Calculated properties

DFT (r2SCAN) gives La$_{2}$Co$_{3}$RuP$_{4}$ (space group P$\bar{4}$m2, #115) an interband ε2 (0.5 eV) of 31, an interband ε2 (0.75 eV) of 30, an interband ε2 (1 eV) of 21, an interband ε2 (1.25 eV) of 22, an interband ε2 (1.5 eV) of 21 and an interband ε2 (2 eV) of 19.
G0W0 from r2SCAN predicts that VW$_{3}$ (space group Fm$\bar{3}$m, #225) (start: r²SCAN) has a lifetime of electrons at 2 eV by G0W0 of 15.0 fs, an inelastic mean free path of electrons at 2 eV by G0W0 of 8.5 nm, a lifetime of holes at 2 eV by G0W0 of 9.7 fs, an inelastic mean free path of holes at 2 eV by G0W0 of 4.0 nm and an inelastic mean free path of electrons at 5 eV by G0W0 of 1.1 nm.
r2SCAN+rVV10 gives the TaAs$_{2}$(100) (C2/m)/YF$_{3}$(101) (Pnma) interface a shortest distance across of 2.08 Å and an interface dipole of 0.348 eV.
DFT (PBEsol) gives CaTaNbO$_{6}$ (space group Cm, #8) an energy of formation of -2.98 eV per atom.
r2SCAN+rVV10 predicts that NaSrAs (space group P-62m) has a shear modulus of 30.0 GPa, a Young's modulus of 71.6 GPa, a Poisson ratio of 0.19, a density of 3.85 g/cm³, a hydrostatic bulk modulus of 38.6 GPa and a universal anisotropy index of 0.05.
r2SCAN+D3(BJ)-ATM gives KRbLaBiSe$_{4}$ (space group P2/m, #10) a highest zone-centre vibration of the computed cell of 170.1 cm⁻¹.
DFT (PBEsol) predicts that LiMgSb (space group P63mc) has a lowest optical phonon at the zone centre (negative if imaginary) of 58.74 cm⁻¹, a mean electronic relative permittivity of 10.92, a mean lattice thermal conductivity at 300 K of 2.981 W/(m K), a lattice thermal conductivity across the c axis at 300 K of 2.729 W/(m K), a mean lattice thermal conductivity at 300 K with a single isotope of each element of 2.999 W/(m K) and a long-wavelength refractive index (mean over directions) of 3.304.
DFT (r2SCAN) gives Tm2Mn12InSn11 (space group P-6m2) a shear modulus of 49 GPa and a Young's modulus of 115 GPa.
DFT (r2SCAN) predicts that monoclinic copper niobate(0 0 1) surface (space group P2$_{1}$/c, #14) (terminated by O over 2 O) has an empty surface states below conduction bottom of 0.21 eV and a tensile surface stress averaged over directions of -0.1 N/m.
DFT (r2SCAN) gives Zr3Ti13 (space group Amm2) a bulk modulus of 110 GPa.
DFT (r2SCAN) gives Li$_{2}$EuSiO$_{4}$ (space group P3$_{1}$21, #152) (at a temperature of 300 K) a median free path (heat carriers) of 41 nm, a median speed (heat carriers) of 3.0 km/s and a median lifetime (heat carriers) of 14 ps.
r2SCAN+SOC gives electrons in MgZnO$_{2}$ (space group Pna2$_{1}$, #33) a Seebeck coefficient at 300 K (doping 1e+18 per cm³) of -344 μV/K, a Seebeck coefficient at 300 K (doping 1e+19 per cm³) of -161 μV/K and a Seebeck coefficient at 300 K (doping 1e+20 per cm³) of -45 μV/K.
r2SCAN+rVV10 gives a random alloy of In$_{0.622}$Ga$_{0.378}$As (space group F$\bar{4}$3m, #216) a mixing energy of 16.5 meV/atom, an interaction parameter of 0.140 eV per shared site, a density of 5.54 g/cm³ and a volume above Vegard's law of -0.1 %.
DFT (r2SCAN) gives MgZn$_{7}$Se$_{8}$ (space group F$\bar{4}$3m, #216) an electronic permittivity of 6.11, an ionic permittivity of 3.04, a refractive index of 2.47, a birefringence of 0.000, a reflectance below the gap of 0.180 and an electronic polarisability of 55.7 Å³ per formula unit.
r2SCAN+rVV10 predicts that cerium monosilicide (space group Pnma, #62) has a lattice constant a of 8.285 Å, a lattice constant b of 3.930 Å and a lattice constant c of 5.927 Å. Measurements on CeSi (Pnma) find a = 8.3, b = 3.955, c = 5.952 Å (diffraction, on the paper's own axes).
r2SCAN+rVV10 predicts that scandium(III) telluride (space group Fddd, #70) has an electrons per atom (filled shells, Sc 3d) of 1.7, a band centre from the valence band top (filled shells, Sc 3d) of -2.56 eV, an electrons per atom (filled shells, Te 5s) of 1.8, a band centre from the valence band top (filled shells, Te 5s) of -11.02 eV, an electrons per atom (filled shells, Te 5p) of 4.6 and a band centre from the valence band top (filled shells, Te 5p) of -2.60 eV.
hybrid DFT (HSE06) predicts that LaNiBi (space group F$\bar{4}$3m, #216) (remark: without LO-TO splitting) has a top optical phonon of 141 cm⁻¹.
DFT (r2SCAN) gives LaRhSi$_{2}$ (space group R$\bar{3}$m, #166) an electrons per atom (filled shells, Si 3p) of 2.7 and a band centre from the Fermi level (filled shells, Si 3p) of -3.48 eV.
r2SCAN with HSE06 band edges predicts that Pt$_\text{Sn}$ in tetragonal rutile tin dioxide (growth conditions giving the lowest defect formation energy) has a formation energy with Fermi level in mid gap of 0.52 eV.
r2SCAN+rVV10 predicts that the Al(100) (Fm$\bar{3}$m)/MgO(100) (Fm$\bar{3}$m) interface has a shortest distance across of 1.85 Å and an interface dipole of 1.26 eV.
r2SCAN+U predicts that Mg$_{30}$CoNbO$_{32}$ (space group P4/mmm, #123) has a net moment of 0.00 μB per atom.
DFT (r2SCAN) predicts that chromium(II) sulfide (space group P6$_{3}$/mmc, #194) has a bulk modulus of 88 GPa.
r2SCAN+rVV10 gives SiAs$_{2}$Se$_{5}$ (space group P$\bar{1}$, #2) a net moment of 0.00 μB per atom.
AM05 predicts that LaZnSi(11$\bar{2}$0) surface (space group P$\bar{6}$m2, #187) (23.0 Å thick) has a density of states within about 0.2 eV of the Fermi level of 0.815 states/eV per atom.
hybrid DFT (HSE06) gives Cs$_{2}$AgCl$_{5}$ (space group I4mm, #107) a theoretical least direct gap of 1.27 eV and a theoretical band gap with spin-orbit coupling of 1.03 eV.
r2SCAN+rVV10 predicts that glassy Si-H (45 at.% H, balance Si, mass density 1.650 g cm⁻³) (remark: a learned potential made the glass) has a harmonic heat capacity (100 K) of 0.362 J/(g K), a harmonic heat capacity (150 K) of 0.550 J/(g K), a harmonic heat capacity (200 K) of 0.714 J/(g K), a harmonic heat capacity (250 K) of 0.846 J/(g K), a harmonic heat capacity (300 K) of 0.947 J/(g K) and a harmonic heat capacity (400 K) of 1.09 J/(g K).
r2SCAN with HSE06 band edges gives V$_\text{Ca}$ in Ca$_{4}$GeN$_{4}$ (space group P2$_{1}$/c, #14) (site multiplicity 4, Wyckoff letter e, coordinates 0.35 0.66 0.23) a zero phonon line (electron capture at charge -1) of 1.30 eV, a relaxation energy (electron capture at charge -1) of 0.66 eV, a mean phonon energy (electron capture at charge -1) of 56 meV, a lower bound on the Huang Rhys factor (electron capture at charge -1) of 11.9, a classical barrier to nonradiative capture (electron capture at charge -1) of 0.15 eV and an emission peak if radiative (electron capture at charge -1) of 0.63 eV.
DFT (r2SCAN) gives AlB2-type uranium diboride(10$\bar{1}$1) surface a surface energy of 2.45 J/m².
DFT (r2SCAN) gives YRh$_{2}$IrC (space group P4/mmm, #123) a permittivity at 633 nm (ε1) of 12 and a permittivity at 633 nm (ε2) of 27.
DFT (r2SCAN) predicts that MnCo$_{5}$ (space group P$\bar{6}$2m, #189) has a site moments (Mn) of 3.39 μB.
r2SCAN+rVV10 predicts that nitrogen trifluoride (space group P$\bar{3}$, #147) has an energy of formation of -0.57 eV per atom.
r2SCAN+U gives Ca$_{2}$InMoO$_{6}$ (space group P2$_{1}$/c, #14) an elastic constant (C46) of 3.3 GPa.